Simulation summary

- zircon-type holmium vanadate: GGA-PBEsol rigidity modulus μ of the isotropic aggregate 53.4 GPa, polycrystalline elastic modulus E 143 GPa, Poisson coefficient ν in the isotropic approximation 0.336, elastic tensor component C11 262 GPa, elastic tensor component C12 53.3 GPa, elastic tensor component C13 90.5 GPa [measured: C11 246.4 GPa]
- CuNiZr4 (space group Cmmm): r²SCAN net magnetization 0.00 μB per atom
- Sm2Ga2Te (space group R-3m), (01-15) surface: the study of adsorption in HSE06 (starting from r2SCAN's structures) adsorption energy E_ads of O at the HSE06 level -1.32 eV, adsorption energy E_ads of S at the HSE06 level -2.14 eV, oxygen adsorption energy minus sulfur adsorption energy with the HSE06 hybrid functional 0.82 eV
- Y6NiTe2 (space group P-62m): r2SCAN+rVV10 occupation n_5p per Te atom 4.4, tellurium 5p band centre (filled states only, Fermi level at zero) -4.44 eV
- NaAgGa2O4 (space group P-3m1): r2SCANh calculated Eg 2.71 eV
- CaAs2 (space group P21/m), electrons: r2SCAN + SOC (remark: The undoped crystal's own electrons and holes change the coefficient by 10 μV/K or more up to 10¹⁹ per cm³ at 300 K, up to 10²⁰ at 600 K and up to 10²⁰ at 900 K, and the second set's often at heavier doping and lower temperature too. Those values hang on the overlap, and on giving electrons and holes the same relaxation time. r2SCAN can close a real gap) absolute Seebeck coefficient S(T = 300 K) at doping level N = 1e+18 cm⁻³ -22 μV K⁻¹, absolute Seebeck coefficient S(T = 300 K) at doping level N = 1e+20 cm⁻³ -100 μV K⁻¹, absolute Seebeck coefficient S(T = 300 K) at doping level N = 1e+21 cm⁻³ -42 μV K⁻¹
- osmium tetraoxide (OsO4) (space group I-42m), at 2 GPa: r2SCAN+D3(BJ) wavenumber of the lowest-lying optical phonon at the Brillouin zone centre (negative if imaginary) 139.1 cm-1
- Zn7P10 (space group Fdd2), O dopant on a P site, site 16b at 0.08 0.25 0.21, in the growth that favours it most: r2SCAN with HSE06 band edges formation energy with the Fermi level at midgap 1.79 eV
- PbBaO2 (space group P4/mmm): LDA calculated Eg^dir 0.439 eV
- CoUSiC (space group P4/nmm): r²SCAN avg. Bader vol. (U) 18.0 Å^3, avg. Bader vol. (Co) 13.1 Å^3, avg. Bader vol. (Si) 9.9 Å^3, avg. Bader vol. (C) 14.0 Å^3
- amorphous Mo72Ni28: r²SCAN (remark: a learned potential made the glass) harmonic vibrational heat capacity per unit mass at 100 K 0.179 J g⁻¹ K⁻¹, harmonic vibrational heat capacity per unit mass at 150 K 0.230 J g⁻¹ K⁻¹, harmonic vibrational heat capacity per unit mass at 200 K 0.254 J g⁻¹ K⁻¹, harmonic vibrational heat capacity per unit mass at 250 K 0.266 J g⁻¹ K⁻¹, harmonic vibrational heat capacity per unit mass at 300 K 0.274 J g⁻¹ K⁻¹, harmonic vibrational heat capacity per unit mass at 400 K 0.281 J g⁻¹ K⁻¹
- ZnO (space group P3m1), +2.4% biaxial strain in the (0001) plane, other dimensions held: HSE06 calculated Eg^dir 2.314 eV, energy relative to the unstrained structure 13.76 meV atom⁻¹, average in-plane normal stress (+ tensile, − compressive) 7.339 GPa [measured: unstrained ZnO (P63mc): band gap 3.2 eV (bulk)]